At the PBEsol+DMFT level, Ti$_6$CrSb$_2$ (Amm2, #38) (P = 12 GPa) shows a Sommerfeld constant of 25.821 mJ/(mol K²).
According to PBEsol+DMFT, Ti$_3$ZnCo$_2$ (P4/mmm, #123) has a Sommerfeld constant of 20.166 mJ/(mol K²).
According to PBEsol+DMFT, Ti$_3$In (I4/mmm, #139) has a Sommerfeld constant of 10.116 mJ/(mol K²).
At the PBEsol+DMFT level, La$_2$Ni$_4$Sb$_2$CN (C2/m, #12) shows a Sommerfeld constant of 20.95 mJ/(mol K²).
At the PBEsol+DMFT level, SrPdP (I4$_1$md, #109) (uniaxial [100] strain of -1%) shows a Sommerfeld constant of 2.889 mJ/(mol K²).
According to PBEsol+DMFT, Rb2PdF5 (P4/mmm) (-2.4% biaxial strain in the (100) plane) has a Sommerfeld constant of 10.824 mJ/(mol K²).
According to PBEsol+DMFT, 1T-niobium diselenide (NbSe2) (P$\bar{3}$m1, #164) has a Sommerfeld constant of 5.004 mJ/(mol K²). Experimentally, NbSe2 (P63/mmc) has a Sommerfeld coefficient of 19.08 mJ/(mol K²) (from 0.6 to 10 K, by relaxation calorimetry, on a single crystal).
At the PBEsol+DMFT level, SrNiC (P42/mmc) shows a Sommerfeld constant of 4.113 mJ/(mol K²).
At the PBEsol+DMFT level, NiIr$_2$ (P$\bar{3}$m1, #164) (at the lattice parameters of RuIr$_2$) shows a Sommerfeld constant of 12.762 mJ/(mol K²).
At the PBEsol+DMFT level, antiperovskite Ti$_3$InN shows a Sommerfeld constant of 13.995 mJ/(mol K²).
At the PBEsol+DMFT level, PdAu$_4$Ag (F$\bar{4}$3m, #216) shows a Sommerfeld constant of 4.008 mJ/(mol K²).
According to PBEsol+DMFT, Ni$_5$PbSi (P4/mmm, #123) has a Sommerfeld constant of 4.578 mJ/(mol K²).
According to PBEsol+DMFT, CoPd$_2$Pt$_4$ (R3m, #160) has a Sommerfeld constant of 76.86 mJ/(mol K²).
At the PBEsol+DMFT level, the (001) surface of HfTiN (C2/m) (4.8 Å film) shows a Sommerfeld constant of 3.336 mJ/(mol K²).
According to PBEsol+DMFT, NbO$_2$ (niobium dioxide) (I4$_1$/amd, #141) has a Sommerfeld constant of 2.073 mJ/(mol K²).
At the PBEsol+DMFT level, Ti$_4$NO (P2/m, #10) shows a Sommerfeld constant of 11.040 mJ/(mol K²).